According to DFT-r2SCAN, Ni5Pd7 [C2/m, #12] has a maximum atomic magnetic moment μ_max of 1.09 μ_B, a net magnetization of 0.49 T, a magnitude of the spin polarization at the Fermi level of 67 % and an energy by which FM order is favored over the best competing order of 22 meV per magnetic atom. According to DFT-r2SCAN, ZrTiN2 [I41/amd, #141] has a zirconium 4d occupation number per atom of 2.4, an occupied Zr 4d band center relative to the Fermi level of -4.60 eV, a titanium 3d occupation number per atom of 2.5, an occupied Ti 3d band center relative to the Fermi level of -3.55 eV, a nitrogen 2p occupation number per atom of 4.2 and an occupied N 2p band center relative to the Fermi level of -5.31 eV. At the r²SCAN+rVV10 level, the (100) surface of BeS [P42/mnm] shows a surface energy σ of 0.57 J/m^2. At the r²SCAN+rVV10 with HSE06 band edges level, substitutional silicon on the aluminum site in chalcopyrite copper aluminum ditelluride (defect formation energy minimized over growth conditions) shows a formation energy for E_F in the middle of the band gap of 1.09 eV. According to HSE06+D3, CuSe3Br [Pmna, #53] has an atomic volume of 23.3 Å3/atom. Measurements on it find a volume of 24.80 Å³/atom (diffraction). According to DFT-r2SCAN, Sc3MnRu2 [P4/mmm, #123] has a magnetization M of 0.56 μ_B/atom. According to DFT-r2SCAN, Hf3VZn8 [R3m, #160] has a Zn–Zn nearest-neighbor distance of 2.54 angstrom, a shortest Hf–Zn distance of 2.94 angstrom and a shortest V–Zn distance of 2.97 angstrom. According to HSE06 + spin-orbit coupling, CsCl-type LiAg [Pm-3m, #221] has a 300 K intrinsic carrier concentration of 7.4e+21 cm^-3, a 600 K intrinsic carrier concentration of 7.4e+21 cm^-3 and a 900 K intrinsic carrier concentration of 7.5e+21 cm^-3. According to DFT-r2SCAN, FeCo2Rh9 [P4/mmm, #123] has a net magnetization of 0.87 T and a spin polarization P at the Fermi energy of -30 %. At the BEEF-vdW level, AlO(OH) [Pmn21] shows a unit-cell parameter a of 2.861 angstrom, a lattice parameter b of 4.313 angstrom and a cell parameter along the c axis of 4.803 angstrom. In experiments on it, a = 2.832, b = 4.224, c = 4.713 Å (diffraction, on the paper's own axes). At the DFT-HSE06 level, an oxygen-site vacancy next to substitutional scandium on the zirconium site in m-zirconia shows a (+1/+2) level relative to the valence band maximum of 0.34 eV, a (+1/+2) level's depth below the conduction band minimum of 4.86 eV, a (0/+1) level relative to the valence band maximum of 4.01 eV, a (0/+1) level's depth below the conduction band minimum of 1.20 eV, a (-1/0) level relative to the valence band maximum of 4.46 eV and a (-1/0) level's depth below the conduction band minimum of 0.75 eV. At the DFT-r2SCAN level, ScZn11Al [C2/m] shows an ω_p of 5.54 eV, a v_F,rms of 8.85 ×10⁵ m/s, a λ × ρ_0 of 15.1 ×10⁻¹⁶ Ω m², a minimum plasma frequency of 5.01 eV, a largest principal plasma frequency of 6.39 eV and a ρλ along the most favorable axis of 11.6 ×10⁻¹⁶ Ω m².